According to PBE, InLuLi₂O₄ (I-4m2, No. 119) has a shear modulus (Hill average) of 42.52 GPa, a Young's modulus (Hill average) of 110.6 GPa, an elastic constant C11 of 190.6 GPa and an elastic constant C12 of 162.9 GPa. At the PET-OMAD-S (machine-learned potential) level, AlTi₃ (P6₃/mmc, No. 194) (at 4.5 GPa) shows a shear modulus (Hill average) of 80.93 GPa, a Young's modulus (Hill average) of 203.9 GPa, an elastic constant C11 of 256.8 GPa, an elastic constant C12 of 104.9 GPa, an elastic constant C13 of 82.75 GPa and an elastic constant C33 of 224.1 GPa. In the lab, AlTi3 (P63/mmc) at ambient pressure shows a shear modulus of 59 GPa, a C11 of 176.2 GPa, a C12 of 89 GPa (single crystal, rectangular parallelepiped resonance), a C13 of 62.6 GPa (single crystal, rectangular parallelepiped resonance) and a C33 of 218.7 GPa. In the lab, AlTi3 (close-packed hexagonal, P63/mmc) at ambient pressure shows a Young's modulus of 144 GPa. At the MACE-MPA-0 (machine-learned potential) level, ScIn2AlO6 (R3) shows a shear modulus (Hill average) of 78.35 GPa, a Young's modulus (Hill average) of 203.3 GPa, an elastic constant C11 of 300.2 GPa, an elastic constant C12 of 136.0 GPa, an elastic constant C13 of 100.6 GPa and an elastic constant C33 of 247.1 GPa. At the PET-OMAD-S (machine-learned potential) level, beta-cristobalite SiO2 (I-42d) shows a shear modulus (Hill average) of 29.38 GPa, a Young's modulus (Hill average) of 61.09 GPa, an energy relative to the P3121 structure of -3.20 meV/atom, a Poisson's ratio (Hill average) of 0.040, a longitudinal speed of sound in a polycrystal of 5.301 km/s and a transverse speed of sound in a polycrystal of 3.670 km/s. Measurements on SiO2 (amorphous) find a Poisson's ratio of 0.17 and a longitudinal speed of sound of 5968 m/s (293 K). Measurements on SiO2 (amorphous, fused silica) find a shear modulus of 32 GPa and a Young's modulus of 72 GPa (298 K). Measurements on SiO2 (amorphous, vitreous silica) find a transverse speed of sound of 3750 m/s (ultrasonics). According to PET-OMAD-S+D3(BJ) (machine-learned potential), ordered Sc₀.₂₅Al₀.₅Ga₀.₂₅N (R-3m, No. 166) has a shear modulus (Hill average) of 173.6 GPa, a Young's modulus (Hill average) of 418.5 GPa, an elastic constant C11 of 499.7 GPa, an elastic constant C12 of 122.8 GPa, an elastic constant C13 of 84.90 GPa and an elastic constant C33 of 547.2 GPa. At the PBE level, ZnHgSe2 (P3m1) shows a shear modulus (Hill average) of 17.84 GPa, a Young's modulus (Hill average) of 47.60 GPa, an elastic constant C11 of 68.81 GPa, an elastic constant C12 of 37.07 GPa, an elastic constant C13 of 31.79 GPa and an elastic constant C33 of 93.32 GPa. At the PBEsol level, MgGeO₃ (R-3c, No. 167) shows a shear modulus (Hill average) of 54.90 GPa, a Young's modulus (Hill average) of 140.5 GPa, an elastic constant C11 of 240.6 GPa, an elastic constant C12 of 103.8 GPa and an elastic constant C13 of 46.34 GPa. At the PBEsol level, ordered Si₀.₅Sn₀.₅ (P-6m2, No. 187) shows a shear modulus (Hill average) of 37.27 GPa, a Young's modulus (Hill average) of 93.15 GPa, an elastic constant C11 of 120.1 GPa, an elastic constant C12 of 38.12 GPa, an elastic constant C13 of 25.48 GPa and an elastic constant C33 of 139.5 GPa.